Calculated properties

HSE06 hybrid DFT gives tetragonal Ca2Rb2H4ClF (space group #139) a theoretical lowest direct bandgap of 4.152 eV.
M05-2X gives CdCN2 (space group R-3m) a theoretical lowest direct bandgap of 6.366 eV.
MS0 gives tetragonal ZnAgPO4 (space group #82) ((001) plane strained biaxially by +1.6%) a theoretical lowest direct bandgap of 2.609 eV.
HSE06 hybrid DFT predicts that monoclinic Cd8SeS3Te4 (space group #6) (under 1 GPa pressure) has a theoretical lowest direct bandgap of 0.890 eV.
HSE06 hybrid DFT gives rhombohedral HgS (space group #160) a theoretical lowest direct bandgap of 0.453 eV. When HgS (P3221) is measured, the band gap is 2.0 eV.
HSE06 hybrid DFT gives GeSi5C2 (space group Pmm2) (+1.2% uniaxial strain along [100]) (remark: doubtful) a theoretical lowest direct bandgap of 0.407 eV.
HSE06 hybrid DFT gives trigonal AlIn5As6 (space group #156) (ε_[1-100] = -1.5%, uniaxial) a theoretical lowest direct bandgap of 0.645 eV, an energy difference ΔE with respect to the unstrained lattice of 1.643 meV atom⁻¹ and a uniaxial tensile stress (negative in compression) of -1.269 GPa.
r²SCAN0 predicts that tetragonal Bi2O2Se (space group #139) (ε_[100] = +0.75%, uniaxial) has a theoretical lowest direct bandgap of 3.058 eV, an energy difference ΔE with respect to the unstrained lattice of 0.436 meV atom⁻¹ and a uniaxial tensile stress (negative in compression) of 1.040 GPa.
DFT (PBEsol) predicts that trigonal Zn2CaP2 (space group #164) ((0001) plane strained biaxially by -3%) has a theoretical lowest direct bandgap of 1.218 eV.
HSE12 predicts that rhombohedral GaIn3S3Se3 (space group #146) ((0001) plane strained biaxially by -2%) has a theoretical lowest direct bandgap of 0.741 eV, an energy difference ΔE with respect to the unstrained lattice of 9.482 meV atom⁻¹ and a mean biaxial stress (tension positive) of -3.408 GPa.
DD-r²SCANH predicts that C6H2Br2N2O (space group P212121) (at 4 GPa) has a theoretical lowest direct bandgap of 3.575 eV.
DD-r²SCANH predicts that cubic Sr4Po3S (space group #221) has a theoretical lowest direct bandgap of 3.023 eV.
r²SCAN+D3(BJ) predicts that rhombohedral TlBiSe3 (space group #160) (at the lattice parameters of BiInSe3) has a theoretical lowest direct bandgap of 0.963 eV.
r²SCAN0+SOC gives Ga2O6BrCl (space group R3m) a theoretical lowest direct bandgap of 5.502 eV.
CAM-B3LYP gives monoclinic C10H10F6IN2P (space group #12) ((100) plane strained biaxially by -0.5%) a theoretical lowest direct bandgap of 7.789 eV.
GW (G0W0 from PBE) predicts that zinc-blende BP (space group F-43m) (-3.6% biaxial strain in the (111) plane, other dimensions held) has a theoretical lowest direct bandgap of 3.737 eV. Experimentally, BP (F-43m) has a smallest direct gap of 4.25 eV (film, photo- and electroreflectance).